Computed values

crystal & space group & method & shear modulus [GPa] & Young's modulus [GPa] & experiment \\
\hline
Na2Se2 & P63/mmc & r2SCAN+rVV10 & 14 & 36 & - \\
CeNd$_2$TiO$_7$ & Cmc2$_1$ & DFT-r2SCAN & 63 & 162 & - \\
VCr$_3$N & P4/mmm & DFT-r2SCAN & 131 & 309 & - \\
HP-KB$_3$O$_5$ & - & r2SCAN+rVV10 & 56 & 133 & - \\
Nd$_3$Pd$_3$Bi$_4$ & P$\bar{4}$m2 & DFT-r2SCAN & 25 & 66 & - \\
TiV$_2$B$_2$ & Pmc2$_1$ & DFT-r2SCAN & 188 & 446 & - \\
Y$_3$Fe$_2$B$_3$O$_{12}$ & Ia$\bar{3}$d & r2SCAN+U & 121 & 305 & - \\
PrOs$_2$Si$_2$ & I4/mmm & DFT-PBE & 86.6 & 217 & - \\
NiAs-type MoN & P6$_3$/mmc & DFT-r2SCAN & 236 & 585 & MoN (P63mc): shear modulus 190 GPa (ultrasonic sound velocities) \\
WB$_4$ & P6$_3$/mmc & DFT-PBE & 211.3 & 512 & - \\
inverse Heusler Fe2CoSi & F-43m & DFT-r2SCAN & 112 & 287 & - \\
LuZnSn$_2$ & P4/nmm & DFT-r2SCAN & 32 & 82 & - \\
Re8In2P & P4/mmm & DFT-r2SCAN & 55 & 153 & - \\
FeNiSi$_2$ & R3 & DFT-r2SCAN & 123 & 312 & - \\
TaO(AsO$_4$) & P4/n & DFT-r2SCAN & 66 & 154 & - \\
Rb3AuPb2Sn2 & Pmmn & r2SCAN+rVV10 & 8 & 20.7 & - \\